| Crystal | Space group | Case | Functional | Result | lab value |
|---|---|---|---|---|---|
| Hf2Pt2InSb | I-42d | (001) surface, ending in half a plane of Pt over Hf2InSb, from the bulk band edges | r²SCAN | surface EA 3.65 eV | - |
| orthorhombic perovskite TiCaO3 | - | lead incorporated on the titanium sublattice, 1/8 substitution | r²SCAN | a 5.530 Å; b 7.686 Å; c 5.407 Å; ⟨d_NN⟩ (dopant site, 6-fold coordination) 2.122 Å; change in average atomic volume 3.135 % | - |
| CaEuAu2Ge2 | Imm2 | 151Eu Mössbauer spectrum | r²SCAN | δ(Eu) relative to EuF3 -9.1 mm/s; electric quadrupole interaction parameter eQV_zz for europium 3.68 mm/s; V_zz at the Eu nucleus 2.93 ×10²¹ V/m²; asymmetry parameter η of the Eu EFG tensor 0.02 | - |
| VPS4 | P-1 | - | r²SCAN+rVV10 | m*_e (∥ layers) 8.8 m_0; density of states effective mass for electrons 7.4 m_0; electron effective density of states (Nc) at 300 K 5e+20 cm^-3; gap to the next-higher conduction band in the same spin channel 0.10 eV; effective hole mass 6.4 m_0; in-plane hole mass 6.0 m_0 | - |
| Bi3TeO7 | C2221 | - | r²SCAN | average volume per atom 15.3 Å³/atom | - |
| UMn2Tl3Se6 | C2/m | - | r²SCAN+rVV10 | electron effective mass m* 1.20 m_0 | - |
| Y2P | Pnma | - | r²SCAN | (ρλ)_max (worst transport axis) 32.8 ×10⁻¹⁶ Ω m² | - |
| Ac3NpO7 | Cmcm | - | r²SCAN+U | average QTAIM charge of Ac 2.27 e; average QTAIM charge of Np 2.67 e; average QTAIM charge of O -1.35 e | - |
| Al3Zn4La2Ge | P-4m2 | - | r²SCAN | theoretical density 5.78 g/cm3 | - |
| C16H19NO | P-1 | - | r²SCAN + spin-orbit coupling | SOC-induced valence-band spin splitting 0.00 meV; valence-band spin-splitting strength α_v 0.00 eV Å; energy separation of the spin-split conduction bands 0.00 meV; conduction-band spin-splitting coefficient α 0.00 eV Å | - |
| Al2InN3 | Cmc21 | In(3d) photoemission peak, reference: indium, in space group 139 | r²SCAN | binding energy below the valence band edge 442.81 eV; BE shift -1.09 eV; initial-state shift -2.37 eV; final-state contribution to the CLS 1.28 eV | - |
| MgSeO4 | Pnma | - | r²SCAN | G-modulus 42.8 GPa; elastic modulus (E) 106 GPa; Poisson's ratio σ 0.23; theoretical density 3.73 g/cm3; bulk modulus 62.1 GPa; elastic anisotropy (universal index) 0.30 | - |
| W2Gd2O9 | P-1 | - | r²SCAN and HSE06 | static dielectric constant ε_0 21.2 | - |
| KLiSr2Cl6 | R3 | - | r²SCAN+rVV10 | density of states effective mass for electrons 0.46 m_0; electron effective density of states (Nc) at 300 K 7.7e+18 cm^-3; energy distance from the lowest conduction band to the next 1.29 eV; effective hole mass 14 m_0; density of states effective mass of holes 13 m_0; effective density of states in the valence band at 300 K 1.1e+21 cm^-3 | - |
| MgSrB2O5 | P21/c | - | r²SCAN | specific heat at constant volume at 298 K 0.660 J/(g K) | - |
| Ru5Zr2MgSi2 | P4/mbm | - | r²SCAN | Zr 4d projected DOS at the Fermi level (states/eV per Zr atom) 0.47; Ru 4d projected DOS at the Fermi level (states/eV per Ru atom) 0.53; Si 3p projected DOS at the Fermi level (states/eV per Si atom) 0.13 | - |
| PbSnMg6NF | F-43m | - | LDA | softest optical mode frequency at q = 0 (negative if unstable) 80.42 cm-1 | - |
| LaCu2AlS4 | I222 | - | r²SCAN | refractive index for polarisation parallel to the a-axis 2.834; n_b 2.875; refractive index n_c (E ∥ c) 2.720 | - |
| VCaF5 | C2/c | - | r²SCAN+U | hull distance 0.0 meV/atom; theoretical density 3.04 g/cm3 | - |
| Li2MgGeO4 | Pmn21 | - | AMSET without the carriers' screening of phonons (r²SCAN's bands fitted to HSE06's, with spin-orbit coupling) | POP share of the total hole scattering rate at 900 K (pure crystal) 81 %; p-type power factor anisotropy at 900 K (AMSET, best-axis peak over worst-axis value at the same doping) 1.6; doping-optimised p-type AMSET power factor along the most favourable axis at 900 K 1.6 μW/(cm K²); p-type conductivity at p = 10¹⁹ cm⁻³ and 900 K (AMSET) 0.00 S/cm; μ_h (p = 10¹⁹ cm⁻³, 900 K, AMSET) 0.0 cm² V⁻¹ s⁻¹ | - |
| Zn3Si2GeP6 | C2 | - | HSE06 | theoretical lowest direct band-gap energy E_dir 1.459 eV; directional harmonic mean hole mass ⟨1/m_h*⟩⁻¹ 0.276 m_0 | - |
| Cs2BeHfTe4 | Fddd | - | r²SCAN+rVV10 | mean energy of the filled tellurium 5p states measured from the valence band edge -1.75 eV | - |
| GaZn2Au6Hf3 | Immm | with the lattice vectors of Hf3Rh6Zn2Ga | r²SCAN | average DOS within approximately ±0.4 eV of the Fermi level 0.265 states/eV per atom | - |
| Ti3BO | Cmcm | - | GGA-PBEsol | formation energy from the elements -1.50 eV/atom | - |
| PdRuZr2 | Fm-3m | - | r²SCAN | average DOS within approximately ±0.2 eV of the Fermi level 0.773 states/eV per atom; average Fermi velocity 4.504 10⁵ m/s | - |
| PuBr2Cl2 | Cmmm | - | r²SCAN+rVV10 | effective mass of holes in the b direction 1.9 m_0; hole effective mass along a 7.5 m_0; c-axis hole effective mass 7.6 m_0 | - |
| Mn4CrSiB2 | I4/mcm | - | r²SCAN | theoretical density 6.48 g/cm3; energy above the convex hull of competing phases 30 meV/atom; cohesion energy 4.52 eV/atom; total DOS at the Fermi energy 0.53 per eV per atom | - |
| Mg24Zn7NiTe32 | R3m | - | r²SCAN+rVV10 | theoretical density 4.21 g/cm3; energy above the convex hull of competing phases 29 meV/atom; cohesion energy 3.06 eV/atom | - |
| IrHg2F8 | C2/m | - | HSE06 | theoretical direct band gap 2.09 eV | - |
| BiAgOF2 | Cmcm | T = 300 K | r²SCAN | median phonon MFP for thermal transport 5.5 nm; thermal-conductivity-weighted median phonon group velocity 1.7 km s⁻¹; thermal-conductivity-weighted median phonon lifetime 4.1 ps | - |
| TiSn2O4 | P42/mbc | - | r²SCANh | theoretical band-gap energy 1.87 eV | optical gap = 1.5 eV (roughly, the onset of the photovoltage, at an unstated temperature, by surface photovoltage spectroscopy, on a powder) |
| Co6LaSi6 | P6/mmm | - | r²SCAN | real part of the relative permittivity at 633 nm 4.1; ε_2 at 633 nm 11 | - |